Computed values

Mn2GaSe4 (space group Fd-3m) by r²SCAN → Se-site field-gradient asymmetry parameter 0.00
MgTlI3 (space group P2_1/m) by r²SCAN+rVV10 → density 5.492 g/cc, avg. NN distance r_NN 2.984 Å, lattice constant a 8.925 Å, b 4.335 Å, cell parameter along the c axis 9.610 Å, lattice parameter β (conventional cell) 97.70 deg
Mg2RhIr5B2 (space group P4/mbm) by r²SCAN → V_zz at the B nucleus 0.45 ×10²¹ V/m², unsigned quadrupole coupling constant (QCC) of B 0.443 MHz, highest B NQR frequency 0.225 MHz
YBO3 (space group Pnma) by r²SCAN+rVV10 → shear modulus 55 GPa, E 144 GPa
BaSm2PtO5 (space group P4/mbm) by HSE06 (remark: 4f levels left out) → computed bandgap energy 3.9 eV
elpasolite Cs2NaYBr6 (space group Fm-3m), biaxial ε_∥ = -0.8%, (001) plane by rSCAN (remark: doubtful) → reciprocal of the direction-averaged inverse hole effective mass 1.357 m0
Ba2RuN2 (space group I4/mmm) by HSE06 → computed minimum direct band gap 0.28 eV, computed band gap in the presence of spin-orbit coupling 0.27 eV, computed lowest direct energy gap with spin–orbit effects 0.29 eV
Ra2VSe4 (space group P2_1/m) by r²SCAN+rVV10 → average Bader charge of Ra 1.51 e, average Bader charge of V 1.39 e, average Bader charge of Se -1.10 e
Cs2In2As2O (space group C2/m), (110) surface, 12.1 Å film by PBEsol → E_vac − E_CBM 2.5 eV
C14H15NO2S2 (space group P2_1) by r²SCAN+rVV10 → energy separation ΔE to the next valence band 0.00 eV
Cs2NaCoPd3Te6 (space group R-3m), (0001)-oriented surface, NSP calculation by r²SCAN → γ_surf 0.2 J/m^2
FeRuSi (space group P-62m) by r²SCAN → maximum local moment m_max 3.02 μB, saturation magnetization 1.05 T, absolute value of the spin polarization at E_F 24 %, E(lowest non-FM order) − E(FM) 97 meV per magnetic atom
Ge8Te7Se (space group R3m), mobile holes (h⁺) by HSE06 + SOC → (PF/τ)_max (300 K) 19 ×10¹⁰ W/(m K² s), (PF/τ)_max (600 K) 49 ×10¹⁰ W/(m K² s), (PF/τ)_max (900 K) 76 ×10¹⁰ W/(m K² s)
SrNiCuIn (space group R3m) by r²SCAN → σ_abs/V for a small spherical nanoparticle in water at λ = 400–700 nm 30 μm²/μm³, σ_abs/V for a small spherical nanoparticle in water at λ = 700–1350 nm 7.4 μm²/μm³
KO2F2 (space group C2/m) by AM05 (remark: doubtful: it relaxed to a cell whose proportions differ from the given one's by over 8%) → D(E) averaged from about 0.2 eV below to about 0.2 eV above E_F 0.884 states/eV per atom
Ni2SbTe2 (space group P6_3/mmc) by r²SCAN → plasma energy ħω_p 3.4 eV, root-mean-square Fermi velocity 0.47 ×10⁶ m/s, electron–phonon coupling-weighted log-average phonon energy ħω_log 11 meV, λ-weighted rms phonon frequency √⟨ω²⟩ 14 meV, product λ⟨ω²⟩ of electron-phonon coupling strength and mean-square phonon energy 67 meV², phonon energy at which the cumulative electron-phonon coupling λ(ω) reaches half its total 11 meV
Pb4ZrTi3O12 (space group I4mm) by r²SCAN → dimensionless Fröhlich coupling strength for electrons 2.88, polaron binding energy for electrons 179 meV, Fröhlich electron-phonon coupling parameter for holes 1.84, binding energy of the hole polaron 114 meV, effective mass of the hole polaron 0.85 m0, effective LO phonon energy ħω_LO 61 meV
Ti2CuIn (space group P4/mmm) by PBEsol → D(E) averaged from about 0.2 eV below to about 0.2 eV above E_F 1.224 states/eV per atom, mean magnitude of the group velocity on the Fermi surface 2.903 10⁵ m/s, near-E_F spin polarization -4.23 %, maximum local spin moment 0.185 μB
TiCuGa2 (space group P4/mmm), (100) surface by r²SCAN+rVV10 → γ_surf 2.0 J/m^2
Zr2FeNiSb2 (space group I-42d) by r²SCAN → ab-plane effective electron mass 0.85 m0, conduction-band effective mass along c 1.4 m0
CoPt3 (space group P6_3/mmc) by r²SCAN + SOC → m_orb(Pt) for M ∥ a 0.081 μB
TbHoCl6 (space group C2) by r²SCAN+rVV10 shifted to the HSE06 gap → refractive index n (λ → ∞) 1.74, electronic dielectric constant 3.01, n(589 nm) 1.76, birefringence Δn at long wavelengths 0.030, optical anisotropy Δn (589 nm) 0.033, Abbe's number 39
Ca2PdAg (space group P2_1/m) by r²SCAN → elastic stiffness constant C46 -0.6 GPa
Lu2B (space group Fm-3m) by r²SCAN → lowest optical phonon frequency at Γ (imaginary shown as negative) 132.4 cm-1
ZrAl3(001) on a Cu2CdSnS4(001) substrate by r²SCAN+rVV10 (remark: this method failed a lab check: work of separation) → work of separation W_sep 1.61 J/m^2
CdSnAs2(110) on an AlF3(11-20) substrate by r²SCAN+rVV10 → work of separation W_sep 0.45 J/m^2, minimum interfacial distance 2.30 Å
Zn4SeS3 (space group P-43m), S on Zn's site by HSE06 → (-/2-) CTL above the VBM 1.90 eV, (-/2-) CTL below the CBM 1.16 eV
CoNiTe2O2 (space group P4mm) by PBEsol → E_form -0.4 eV/atom
ScIn3 (space group Fm-3m) by r²SCAN → average volume per atom 24 A^3/atom [measured: ScIn3 (Pm-3m): volume = 22.18 Å³/atom (diffraction)]
C1b MnNiSb by r²SCAN → average volume per atom 17 A^3/atom [measured: volume = 17.16 Å³/atom (diffraction)]
C6H6N2O8U (space group Pc) by r²SCAN+rVV10 → U 6d electron count per atom (filled states) 1.7, VBM-referenced center of mass of the occupied U 6d partial DOS -3.52 eV, U 5f electron count per atom (filled states) 2.6, VBM-referenced center of mass of the occupied U 5f partial DOS -1.87 eV, C 2p electron count per atom (filled states) 2.4, VBM-referenced center of mass of the occupied C 2p partial DOS -5.52 eV
cubic ZnTe, zirconium replacing zinc (Zr_Zn) by HSE06 → emission bandwidth at 300 K for hole capture by a center of charge 0 0.21 eV